Calculated properties

We ran rev-vdW-DF2 on hexagonal AlAuTi [P-6m2] and found that its volume is 16.6 Å³ per atom.
When orthorhombic NbZrSi [Pnma] is calculated with r²SCAN, the volume is 18.1 Å³ per atom.
When monoclinic ZnHgTl2Cl6 [C2/m] is calculated with r2SCAN+rVV10, the volume is 25.8 Å³ per atom.
When trigonal Ba3OTe2 [P-3m1] is calculated with SevenNet-0 (machine-learned potential), the volume is 35.6 Å³ per atom.
We ran r2SCAN+D3(BJ) on Zr2Te3SeCl4 [Cm] and found that its volume is 28.0 Å³ per atom.
We ran r²SCAN on orthorhombic CrVC [P2_12_12] and found that its volume is 10.2 Å³ per atom.
We ran OFR2 on cubic AlScSr2O6 [Fm-3m] and found that its volume is 12.2 Å³ per atom.
We ran r²SCAN on Sr2Os4GeP3 [Amm2] (at 12 GPa) and found that its volume is 16.6 Å³ per atom.
We ran r2SCAN+rVV10 on monoclinic K3SbI6 [P2_1/c] and found that its volume is 42.3 Å³ per atom.
We ran r²SCAN on tetragonal PdRuSr2N [P4/mmm] and found that its volume is 21.4 Å³ per atom.
We ran r2SCAN+U on PbFeZr(PO4)3 [R3c] and found that its volume is 14.2 Å³ per atom.
When rhombohedral CuInSe2 [R-3m] is calculated with HSE, the volume is 26.6 Å³ per atom. When CuInSe2 (I-42d) is measured, the volume is 24.29 Å³/atom (diffraction).
We ran r²SCAN on hexagonal IrUB3 [P6_3/mmc] and found that its volume is 11.5 Å³ per atom.
When tetragonal AlScCu2Se4 [I-42m] (+1.5% equibiaxial strain in (001)) is calculated with r²SCAN, the volume is 23.0 Å³ per atom.
We ran EAM (force field) on tetragonal MoTa6 [I4/mmm] (-3% equibiaxial strain in (110)) and found that its volume is 17.1 Å³ per atom.
When Sc3CuGa5 [P-62m] is calculated with r²SCAN, the volume is 17.0 Å³ per atom.